DFT results

Within optB88-vdW, CdCuOS (space group P4/nmm) (-0.75% biaxial strain in the (100) plane) is found to have a volume of 16.4 Å³ per atom.

Within HSE06 with spin–orbit coupling, Ga3PTe3 (space group Cm, monoclinic) is found to have a undoped conductivity over relaxation time (best conducting, 300 K) of 0.0010 ×10¹⁸ per Ω m s, a undoped conductivity over relaxation time (best conducting, 600 K) of 0.13 ×10¹⁸ per Ω m s, a undoped conductivity over relaxation time (best conducting, 900 K) of 0.95 ×10¹⁸ per Ω m s, a undoped conductivity over relaxation time (second, 300 K) of 0.00071 ×10¹⁸ per Ω m s, a undoped conductivity over relaxation time (second, 600 K) of 0.096 ×10¹⁸ per Ω m s and a undoped conductivity over relaxation time (second, 900 K) of 0.69 ×10¹⁸ per Ω m s.

Ni2Mo3N6 (space group P63/mcm) was studied in r²SCAN, where its volume equals 9.9 Å³ per atom.

Within HSE06+BSE, LiOH (space group Ama2) is found to have a binding energy of the lowest direct exciton of 1.226 eV, an energy of the lowest bright exciton of 5.330 eV and a refractive index at 589 nm with excitons of 1.651. In the lab, LiOH (P4/nmm) shows a refractive index of 1.464 (at 589 nm).